We ran r2SCAN+rVV10 on Na2PrErTe4 (P2/m) and found that its m$_{h}$* (∥ a) is 0.40 m0, its effective hole mass parallel to b is 0.42 m0 and its out-of-plane hole effective mass (⊥ ab) is 2.1 m0.

We ran DFT (r2SCAN) on Tl-doped Ni at 600 K and found that its intergranular segregation free energy is -0.943 eV, its E$_{seg}$ at the most stable site is -1.35 eV and its solute-induced volume change ΔV per solute atom is 10.9 Å³.

We ran DFT (r2SCAN) on $\mathrm{P_{Sb}}$ in V$_{6}$GeSb (Pm$\bar{3}$) (1 out of 4) and found that its density of electronic states g(E) within roughly 0.4 eV on either side of the Fermi level is 0.999 states/eV per atom.

We ran Boltzmann equation in the hybrid HSE06 on BaGa(BO$_{3}$)F$_{2}$ (P6$_{3}$/m) and found that its wave-like tunneling fraction of κ$_{L}$ at 300 K from the Boltzmann transport equation with HSE06 is 15.38 %, its highest-to-lowest directional ratio of lattice thermal conductivity κ$_{l}$ at 300 K obtained by solving the BTE with HSE06 is 1.10, its κ$_{L}$ along the lowest-κ direction at 300 K (HSE06, BTE) is 1.47 W m⁻¹ K⁻¹, its mean ratio of phonon linewidth to phonon frequency at 300 K from the Boltzmann equation with HSE06 force constants is 3.54 % and its orientation-averaged phonon thermal conductivity at 300 K calculated with the HSE06 hybrid functional is 1.57 W m⁻¹ K⁻¹.

When $\mathrm{Al_{Zn}}$ in Hg$_{2}$CdZnS$_{4}$ (I$\bar{4}$2m) (at the allowed chemical potentials that minimize its formation energy) is calculated with r2SCAN with HSE06 band edges, the formation energy (E$_{F}$ = E$_{g}$/2) is -0.53 eV.

We ran DFT (r2SCAN) on Bi2CmO4At (P4/mmm) and found that its total magnetic moment is 0.00 μB per formula unit.

When antifluorite Be$_{2}$B is calculated with vdW-DF-cx, the incompressibility is 142 GPa. Measurements on Be2B (Fm-3m) find a bulk modulus of 126 GPa (ceramic, ultrasonic velocity).

We ran r2SCAN+rVV10 on I-42d ZnSiAs2(110) on F-43m LiZnP(110), fit 2 and found that its work of separation W$_{sep}$ is 1.55 J m-2, its shortest interfacial contact distance is 2.30 Å and its interface dipole is 1.05 eV.

We ran DFT (r2SCAN) on SrSnSi$_{3}$O$_{9}$ (P$\bar{6}$c2) (temp. 600 K) and found that its phonon thermal conductivity along the a axis is 1.9 W m⁻¹ K⁻¹, its b-axis lattice thermal conductivity is 1.9 W m⁻¹ K⁻¹ and its lattice part of the thermal conductivity along c is 2.8 W m⁻¹ K⁻¹.

We ran r2SCAN+rVV10 on rocksalt YbAs and found that its unit cell dimension a is 5.746 Å. When YbAs (Fm-3m) is measured, a = 5.698 Å (diffraction).

We ran OFR2 on InAl$_{2}$Ga$_{2}$P$_{3}$As$_{2}$ (Cm) and found that its calculated bandgap energy is 1.53 eV.

We ran optB86b-vdW on SbAs (R3m) and found that its ρ$_{calc}$ is 6.26 g/cm^3 and its D(E$_{F}$) is 0.10 per eV per atom. In experiments on SbAs (allemontite, R-3m), the density is 6.277 g/cm³ (calculated from lattice constants, X-ray density).

When NiAs-type TiS (+1.5% shear, axes [11$\bar{2}$0] and [1$\bar{1}$00]) is calculated with DFT (PBEsol), the lowest zone-centre optic mode frequency (negative when imaginary) is 253.6 cm⁻¹.

We ran rVV10 on GaClBr2 (P1) and found that its lowest zone-centre optic mode frequency (negative when imaginary) is 62.96 cm⁻¹.

When Y$_{4}$RuPd$_{3}$ (P4/mmm) is calculated with DFT (r2SCAN), the elastic constant C$_{11}$ is 171 GPa, the elastic constant C$_{12}$ is 61.1 GPa, the elastic constant C$_{13}$ is 73.8 GPa, the elastic constant C$_{33}$ is 156 GPa, the elastic constant C$_{44}$ is 35.1 GPa and the elastic constant C$_{66}$ is 33.5 GPa.

We ran DFT (r2SCAN) on Eu$_{2}$Rh$_{3}$Ga$_{9}$ (Cmcm) and found that its europium 5d occupation number per atom is 2.1, its occupied Eu 5d band center relative to the Fermi level is -3.10 eV, its europium 4f occupation number per atom is 6.7, its occupied Eu 4f band center relative to the Fermi level is -0.35 eV, its rhodium 4d occupation number per atom is 8.3 and its occupied Rh 4d band center relative to the Fermi level is -2.67 eV.